Benchmark for hcp Mg

### C66
| source | value | notes |
|---|---|---|
| optB86b-vdW | 16.8 GPa | calculated |
| vdW-DF-cx | 16.6 GPa | calculated |
| PBE0 | 23.1 GPa | calculated |
| HSE06 | 18.1 GPa | calculated |
| PBE | 16.7 GPa | calculated |
| rVV10 | 16.5 GPa | calculated |
| LAK | 23.3 GPa | calculated |
| revPBE | 16.9 GPa | calculated |
| PBEsol | 17.5 GPa | calculated |
| r2SCAN | 19.7 GPa | calculated |
| HSEsol | 17.9 GPa | calculated |
| BEEF-vdW | 17.9 GPa | calculated |
| r2SCAN0 | 25.5 GPa | calculated |
| BLYP | 14.9 GPa | calculated |
| experiment | 16.9 GPa | hexagonal, single crystal, 298 K |
| experiment | 17.38 GPa | hcp, 240 K |
| experiment | 16.8 GPa | (C11-C12)/2 from experimental constants quoted from the AIP Handbook |
| experiment | 17 GPa | single crystal |

### Bulk modulus
| source | value | notes |
|---|---|---|
| revPBE+D3 | 41.5 GPa | calculated |
| PBEsol, Reuss's bound at 300 K, on the crystal relaxed again in that | 34.3 GPa | calculated |
| PBE0 | 38.5 GPa | calculated |
| BLYP | 31.4 GPa | calculated |
| PET-OMat, Reuss's bound at 300 K, on a structure that the potential relaxed and DFT didn't | 26.6 GPa | calculated |
| LDA | 40 GPa | calculated |
| r2SCAN0 | 40.1 GPa | calculated |
| HSE06 | 37.5 GPa | calculated |
| AM05 | 37.8 GPa | calculated |
| PBEsol | 37.99 GPa | calculated |
| SCAN | 39.4 GPa | calculated |
| r2SCAN | 39.8 GPa | calculated |
| MS2 | 39.4 GPa | calculated |
| BEEF-vdW | 35.3 GPa | calculated |
| experiment | 35 GPa | hcp, 298 K |
| experiment | 35.6 GPa | experimental value quoted from the AIP Handbook |

### Heat capacity at 300 K
| source | value | notes |
|---|---|---|
| PBEsol | 24.49 J/(K mol Mg) | calculated |
| PET-OMAD-S (machine-learned potential) | 24.38 J/(K mol Mg) | calculated |
| LDA | 24.47 J/(K mol Mg) | calculated |
| PBE | 24.64 J/(K mol Mg) | calculated |
| experiment | 25.3 J/(mol K) | heat capacity, 273 to 373 K |
| experiment | 24.62 J/(mol K) | heat capacity, hcp, 293 K |

### Thermal expansion at 300 K
| source | value | notes |
|---|---|---|
| PET-OMAD-S (machine-learned potential) | 26.32 10⁻⁶/K | calculated |
| LDA | 23.25 10⁻⁶/K | calculated |
| PBE | 24.4 10⁻⁶/K | calculated |
| PBEsol | 23.02 10⁻⁶/K | calculated |
| experiment | 24.8 10⁻⁶/K | polycrystal, 298 K, CRC Handbook value |
| experiment | 26.1 10⁻⁶/K | hcp, 293 to 373 K |

### Resistivity at 300 K
| source | value | notes |
|---|---|---|
| r2SCAN | 4.144 μΩ cm | calculated |
| PBEsol | 3.795 μΩ cm | calculated |
| experiment | 4.45 μΩ cm | hcp, polycrystal, 293 K |
| experiment | 4.5 μΩ cm | hcp, 293 K |
| experiment | 4.46 μΩ cm | 298 K, 99.80% pure |
| experiment | 4.4 μΩ cm | hcp |

### Band gap
| source | value | notes |
|---|---|---|
| RPBE+D3 | 0.00 eV | calculated |
| LDA+SOC | 0.00 eV | calculated |
| PBE+SOC | 0.00 eV | calculated |
| RPBE | 0.00 eV | calculated |
| rVV10 | 0.00 eV | calculated |
| r2SCAN+D4 | 0.00 eV | calculated |
| PBE | 0.00 eV | calculated |
| r2SCAN | 0.00 eV | calculated |
| WC | 0.00 eV | calculated |
| revTPSS | 0.00 eV | calculated |
| HSE06 | 0.00 eV | calculated |
| LDA | 0.00 eV | calculated |
| PBEsol | 0.00 eV | calculated |
| vdW-DF-C09 | 0.00 eV | calculated |
| experiment | 0 eV | hex, a metal, no gap |

### Shear modulus
| source | value | notes |
|---|---|---|
| r2SCAN | 22.3 GPa | calculated |
| rVV10 | 18.3 GPa | calculated |
| optB86b-vdW | 17.9 GPa | calculated |
| OFR2 | 22.4 GPa | calculated |
| r2SCAN+rVV10 | 22 GPa | calculated |
| MACE-MPA-0 (machine-learned potential) | 18.8 GPa | calculated |
| HSE06 | 20.8 GPa | calculated |
| PBE0 | 25 GPa | calculated |
| revTPSS | 20.2 GPa | calculated |
| LDA | 20.9 GPa | calculated |
| MS2 | 23.6 GPa | calculated |
| PBEsol | 20.06 GPa | calculated |
| PBE | 19.02 GPa | calculated |
| B3LYP | 19.6 GPa | calculated |
| experiment | 17.3 GPa | A3, 298 K |
| experiment | 17 GPa | hcp |
| experiment | 16.5 GPa | hcp |

### Highest zone-center phonon (calculated without LO-TO splitting)
| source | value | notes |
|---|---|---|
| PBE0 | 260 cm⁻¹ | calculated |
| revPBE+D3 | 290 cm⁻¹ | calculated |
| MEAM (force field) | 247.8 cm⁻¹ | calculated |
| HSE06 | 260 cm⁻¹ | calculated |
| PBEsol | 254.5 cm⁻¹ | calculated |
| r2SCAN, harmonic | 264 cm⁻¹ | calculated |
| MACE-MPA-0 (machine-learned potential) | 222.2 cm⁻¹ | calculated |
| r2SCAN | 265.3 cm⁻¹ | calculated |
| r2SCAN0 | 267 cm⁻¹ | calculated |
| rev-vdW-DF2 | 243 cm⁻¹ | calculated |
| optB88-vdW | 237 cm⁻¹ | calculated |
| PBE | 255.4 cm⁻¹ | calculated |
| PBEsol, harmonic, on the crystal relaxed again in that | 252 cm⁻¹ | calculated |
| LDA | 259.4 cm⁻¹ | calculated |
| experiment | 7.23 THz, or 241 cm⁻¹ | hcp, 290 K, Γ3+ mode, from force-constant fit to measured phonon data |

### Poisson's ratio
| source | value | notes |
|---|---|---|
| LDA | 0.277 | calculated |
| PBEsol | 0.274 | calculated |
| BEEF-vdW | 0.28 | calculated |
| revTPSS | 0.276 | calculated |
| LAK | 0.251 | calculated |
| PBE | 0.277 | calculated |
| r2SCAN | 0.26 | calculated |
| revPBE+D3 | 0.26 | calculated |
| OFR2 | 0.27 | calculated |
| vdW-DF2 | 0.268 | calculated |
| rev-vdW-DF2 | 0.29 | calculated |
| HSE06 | 0.266 | calculated |
| r2SCAN+D3 | 0.259 | calculated |
| SCAN | 0.265 | calculated |
| experiment | 0.28 | polycrystal, 293 K |
| experiment | 0.279 | polycrystal, ultrasonic sound velocities |
| experiment | 0.29 | >99% pure |
| experiment | 0.291 | 293 K, isotropic aggregate |

### C13
| source | value | notes |
|---|---|---|
| optB86b-vdW | 20.7 GPa | calculated |
| PBE+D3 | 22 GPa | calculated |
| optB88-vdW | 21.5 GPa | calculated |
| MS2 | 21.9 GPa | calculated |
| r2SCAN+D4 | 21.4 GPa | calculated |
| OFR2 | 21.3 GPa | calculated |
| PBEsol | 21.7 GPa | calculated |
| HSE06 | 22 GPa | calculated |
| RPBE | 20.1 GPa | calculated |
| LDA | 23.48 GPa | calculated |
| PET-MAD-S 1.6 (machine-learned potential) | 18.29 GPa | calculated |
| PBE0 | 20.7 GPa | calculated |
| PBE | 21.4 GPa | calculated |
| r2SCAN | 21.26 GPa | calculated |
| experiment | 21.8 GPa | hcp |
| experiment | 21.44 GPa | hcp, single crystal, 300 K |
| experiment | 22 GPa | hexagonal, single crystal |
| experiment | 21.7 GPa | hexagonal, single crystal, 293 K, ultrasonic |